Computed values

rubidium hexachlorotitanate (Rb2TiCl6) (P-3m1)
functional: hybrid DFT (HSE06)
calculated smallest direct gap: 3.440 eV

Bi4SSeTe4 (Cm)
functional: rVV10
calculated smallest direct gap: 0.434 eV

ZrSn3SSe7 (Cm)
functional: hybrid DFT (HSE06)
calculated smallest direct gap: 0.877 eV

strontium gallate (SrGa2O4) (C2)
functional: DD-RSH-CAM
calculated smallest direct gap: 6.705 eV

antimony sulfoiodide (SbSI) (P3m1)
functional: HSE06+D3
calculated smallest direct gap: 2.139 eV
experiment: SbSI (phase not stated): smallest direct gap = 2.03 eV (thermoabsorption)

CdSSeZn (P3m1)
functional: DD-RSH-CAM
calculated smallest direct gap: 2.780 eV
experiment: Cd0.5Zn0.5S0.5Se0.5 (wurtzite, P63mc): band gap = 2.43 eV (film, 300 K, optical transmission)

ZnSiN2 (R3m), -1.5% biaxial strain in the (10-10) plane, other dimensions held
functional: ωB97X
calculated smallest direct gap: 7.441 eV

AsBr2Pb4Sb (I-4m2), +1.5% (001) biaxial strain
functional: hybrid DFT (HSE06)
remark: doubtful: the gap is so narrow that the bands may be crossed or inverted
calculated smallest direct gap: 0.259 eV

K2SCl4 (I4/mmm)
functional: hybrid DFT (HSE06)
calculated smallest direct gap: 3.655 eV

GaInSeTe (P63mc), two-dimensional crystal, 1L nanosheet
functional: HSE06+D3
calculated smallest direct gap: 2.486 eV

Ca2Cd3Se4Te (Cm), +1.5% axial strain in the [100] direction
functional: hybrid DFT (HSE06)
calculated smallest direct gap: 1.980 eV
energy relative to the unstrained cell: 1.275 meV/atom
uniaxial stress, positive in tension: 1.052 GPa

CHf2N4 (P-3m1)
functional: GW (G0W0 from r2SCAN)
calculated smallest direct gap: 3.889 eV

Ag2BiTe4Y (P2/m)
functional: hybrid DFT (HSE06)
calculated smallest direct gap: 1.050 eV

Al3As2P (P3m1), +2% axial strain in the [1-100] direction
functional: DSH
calculated smallest direct gap: 2.920 eV

AsBeCs (P-6m2)
functional: hybrid DFT (HSE06)
calculated smallest direct gap: 1.620 eV

MgTa2S4 (Imm2), at 16 GPa
functional: DFT (PBEsol)
remark: doubtful: the gap is so narrow that the bands may be crossed or inverted
calculated smallest direct gap: 0.340 eV

CaO3Sb (R-3), cell parameters taken from CaBiO3
functional: hybrid DFT (HSE06)
calculated smallest direct gap: 2.823 eV
median energy of the optical transitions: 6.665 eV

N2TaV (P31m)
functional: hybrid DFT (HSE06)
remark: doubtful
calculated smallest direct gap: 0.669 eV

BrC5Cl3OS (P21/c)
functional: DFT-LDA
calculated smallest direct gap: 2.772 eV

Br6Cs2HgPd (I4/mmm)
functional: evGW0@PBEsol
calculated smallest direct gap: 2.566 eV

RbLiTeBr6 (P312)
functional: hybrid DFT (HSE06)
calculated smallest direct gap: 3.372 eV

Ga4AlBN6 (R3), at 6 GPa
functional: DD-PBE0+SOC
calculated smallest direct gap: 4.563 eV

Hf3S5Se3Zr (P3m1)
functional: HSE06+D3(BJ)
calculated smallest direct gap: 1.751 eV

CdGeRb2 (Cmcm)
functional: vdW-DF
calculated smallest direct gap: 0.328 eV